Computed values

NiCdRb2F6 (No. 225); r2SCAN+U; net magnetic moment μ 0.00 μB per atom
NiCd2TeO6 (No. 14); DFT-HSE06; largest absolute integrated magnetization in any Ni atomic sphere 1.73 μB
YTi2Pd9 (P4/mmm); DFT (LDA); electronic density of states near the Fermi level (within about 0.4 eV) 0.351 states/eV per atom
AgMgLa (No. 189); DFT-r2SCAN; ħω_p 3.1 eV; rms Fermi velocity √⟨v_F²⟩ 0.31 ×10⁶ m/s; electron–phonon coupling-weighted log-average phonon energy ħω_log 8.6 meV; Allen–Dynes root-mean-square phonon frequency ω_2 11 meV; product λ⟨ω²⟩ of electron-phonon coupling strength and mean-square phonon energy 87 meV²; energy below which phonons contribute 50% of the EPC constant λ 8.2 meV
pyrochlore Y2Hf2O7 (Fd-3m), (110) surface, ending in half a plane of O over half a plane of YHf, half a plane of O and YHfO3; DFT-r2SCAN; occupied surface-state energy relative to the VBM 0.12 eV; average surface stress (f_xx + f_yy)/2 (positive in tension) 3.8 N/m
Ca7Ge2NbN9 (P21/m); DFT-r2SCAN; elastic modulus c11 178 GPa; elastic modulus c12 47.7 GPa; elastic modulus c13 75.2 GPa; elastic modulus c22 196 GPa; elastic modulus c23 48.4 GPa; elastic modulus c33 183 GPa
tricobalt tellurate (Co3TeO6) (No. 146); r2SCAN+U and HSE06; static relative permittivity 11.5
AgPt6V (No. 123); DFT-r2SCAN; asymmetry parameter of the electric field gradient at V 0.00; main component V_zz of the EFG tensor at Ag 3.06 ×10²¹ V/m²; asymmetry parameter of the electric field gradient at Ag 0.00
ZnCa2P2 (No. 36); DFT-r2SCAN; mean vibrational wavenumber of the Ca sublattice 181 1/cm; mean vibrational wavenumber of the Zn sublattice 137 1/cm; mean vibrational wavenumber of the P sublattice 243 1/cm
MgSiTeO6 (P-31c); DFT-r2SCAN; mean vibrational wavenumber of the Mg sublattice 270 1/cm; mean vibrational wavenumber of the Si sublattice 503 1/cm; mean vibrational wavenumber of the Te sublattice 270 1/cm; mean vibrational wavenumber of the O sublattice 530 1/cm
La3CrWO6S3 (P63/m), at 600 K; DFT-r2SCAN; lattice thermal conductivity (k_L) 1.9 W m⁻¹ K⁻¹; lattice thermal conductivity κ_l in the absence of isotopic disorder 1.9 W m⁻¹ K⁻¹; lattice thermal conductivity at a crystallite size of 100 nm 1.6 W m⁻¹ K⁻¹; phonon thermal diffusivity 0.74 mm²/s; isochoric heat capacity per unit volume 2.56 MJ/(m³ K); heat-capacity-weighted phonon–phonon linewidth in per cent of frequency 4.1
ScNi2BiO6 (No. 146); r2SCAN+U; main component V_zz of the EFG tensor at Bi 7.09 ×10²¹ V/m²; asymmetry parameter of the electric field gradient at Bi 0.00; magnitude of C_Q(Bi) 72.4 MHz; highest Bi NQR frequency 12.1 MHz; main component V_zz of the EFG tensor at Sc 1.76 ×10²¹ V/m²; asymmetry parameter of the electric field gradient at Sc 0.00
P-31m Ta2N(10-10) on P63/mmc Ru(10-10), fit 4; r2SCAN+rVV10; interfacial work of separation 4.87 J m-2; shortest nearest-neighbor distance across the interface 2.06 angstrom; contact potential difference Φ(Ta2N) − Φ(Ru) -0.638 eV
SrNiPdP2 (I-4m2); DFT-r2SCAN; lightness (L*) 70; CIELAB red-green coordinate a* 6; colour coordinate b* -6; C* value in CIELAB color space 8
CdRb2F4 (No. 139), (001)-plane biaxial strain: +1.6%, cell clamped out of plane; DFT-HSE06; theoretical minimum vertical band gap 6.898 eV
zinc nitride (Zn3N2) (No. 206), Ga incorporated on the Zn sublattice, 1/24 substitution; DFT-r2SCAN; theoretical HOMO-LUMO energy gap ΔE_HL 0.000 eV
C2/c BiVO4(110) on Cmc21 K2S3(110), fit 2; r2SCAN+rVV10 with HSE06 band edges; VBM of BiVO4 relative to K2S3 -1.98 eV; CBM of BiVO4 relative to K2S3 -1.21 eV
SrTiIr (P4/nmm); DFT-PBEsol; phonon-limited basal-plane resistivity at 300 K 52.27 micro-ohm cm; c-axis resistivity due to electron-phonon scattering at 300 K 303.9 micro-ohm cm; electron-phonon coupling constant λ 0.396; electron mean free path at 300 K 3.143 nm
CdPbSSe (No. 186); HISS; theoretical minimum vertical band gap 2.126 eV; directional harmonic mean hole mass ⟨1/m_h*⟩⁻¹ 0.753 m_e
B-beta cesium tin triiodide; r2SCAN+rVV10; K/μ 2.27; longitudinal acoustic velocity 2.57 km s⁻¹; transverse elastic wave velocity v_t 1.35 km s⁻¹; Debye-averaged speed of sound 1.51 km s⁻¹; characteristic Debye temperature Θ 126 K; theoretical minimum κ_L 0.23 W m⁻¹ K⁻¹
Sr3Al2As4 (Pnma); HSEsol; theoretical energy gap 1.90 eV
Ga2Y4O (No. 139), neutral O-site vacancy, 35-atom supercell; DFT-r2SCAN; mean radial shift ⟨Δr⟩ of the defect's first neighbours (negative if inward) -0.043 angstrom; greatest distance moved by any host atom 0.127 angstrom
Zn3Cu2AuHf3 (No. 189); optB88-vdW; theoretical energy gap 0.00 eV
SrB2S4 (R-3); BEEF-vdW; cell volume per atom 23.3 Å^3/atom [measured: volume 21.93 Å³/atom (diffraction)]
RhAlF6 (No. 148), uniaxial strain ∥ [1-100]: +1.5%; DFT-PBEsol; cell volume per atom 11.4 Å^3/atom
MgAs2S4 (No. 12); r2SCAN+rVV10; electron effective mass for density of states calculations 0.79 m_e; effective density of states in the conduction band at 300 K 1.8e+19 cm⁻³; energy difference between the first and second conduction bands 1.47 eV; hole effective mass 0.73 m_e; m_h* (DOS) 1.4 m_e; hole effective density of states (Nv) at 300 K 4.4e+19 cm⁻³
amorphous Si0.4286N0.5714, Be incorporated on the Si site, avg. over sites; DFT-HSE06 (remark: this method missed its lab check in oxides; a learned potential made the glass; only 2 of 6 sites gave a value); vertical transition level (-2 → -1) relative to the valence band maximum 0.66 eV; E_CBM − ε_vert(-2→-1) 3.80 eV
ilmenite-type ZnSiO3 (R-3); r2SCAN-L; cell volume per atom 9.1 Å^3/atom [measured: ZnSiO3 (C2/c): volume 11.05 Å³/atom (diffraction)]
Sc2In3Ga3N8 (Cm), neutral Ga vacancy (site 1 of 3), 32-atom cell, from the pure elements; MACE-MPA-0 (machine-learned potential) (remark: doubtful: the cell, or its vacuum, may be too small for this result); E_form 4.84 eV
Ga2ZrMg (No. 123); PET-OMAD-S (machine-learned potential); cell volume per atom 17.5 Å^3/atom
Al3AuSr3Ge2 (No. 189); DFT-r2SCAN; occupation n_5d per Au atom 9.6; occupied Au 5d band center relative to the Fermi level -5.25 eV; occupation n_3p per Al atom 2.4; occupied Al 3p band center relative to the Fermi level -2.92 eV; occupation n_4s per Ge atom 1.5; occupied Ge 4s band center relative to the Fermi level -8.16 eV
Cu8Ru (No. 139), at 6 gigapascals; N12; electronic density of states near the Fermi level (within about 0.2 eV) 0.631 states/eV per atom